formula & space group & case & experiment & theory & result \\
\hline
MgMo$_2$Si$_2$ & P4/mbm & (110) face, terminated by 2 Mg, with Mo beneath & - & DFT-r2SCAN & work function 3.7 eV \\
Ba$_3$Np$_2$O$_9$Pu & P$\bar{3}$m1 & - & - & r2SCAN+U & volume 17 Å³ per atom \\
indium(III) antimonide-IV & Cmcm & +1.2% uniaxial strain along [100] & unstrained InSb (F-43m): volume = 34.12 Å³/atom (diffraction) & DFT-HSE06 & volume 28 Å³ per atom \\
tricalcium tungstate & R$\bar{3}$ & substitutional Li impurity at the Ca site (LiCa) & - & DFT-HSE06 & transition level above valence band (+1/0) 0.93 eV; transition level below conduction band (+1/0) 3.94 eV; transition level above valence band (0/-1) 1.21 eV; transition level below conduction band (0/-1) 3.66 eV \\